Simulation summary

TaHf3CN3 (P3m1) by DFT (r2SCAN) -> resistivity from phonons at 300 K (in the basal plane) 78.51 μΩ cm, resistivity from phonons at 300 K (along c) 29.32 μΩ cm, electron-phonon coupling constant λ 0.492, electrons' mean free path at 300 K 4.817 nm
Al7AuBa2 (P-4m2) by DFT (PBEsol) (remark: doubtful) -> resistivity from phonons at 300 K (in the basal plane) 31.66 μΩ cm
SnNi3 (I4/mmm) by DFT (r2SCAN) -> resistivity from phonons at 300 K (in the basal plane) 9.591 μΩ cm, resistivity from phonons at 300 K (along c) 4.789 μΩ cm, electron-phonon coupling constant λ 0.146, electrons' mean free path at 300 K 13.65 nm; vs experiment: SnNi3 (P63/mmc): resistivity = 6.5 μΩ cm (single crystal, 300 K, resistivity with current along c)
AlZr4 (I4/m) by DFT (PBEsol) (remark: doubtful) -> resistivity from phonons at 300 K (in the basal plane) 121.7 μΩ cm, resistivity from phonons at 300 K (along c) 88.96 μΩ cm, electron-phonon coupling constant λ 1.323, electrons' mean free path at 300 K 1.260 nm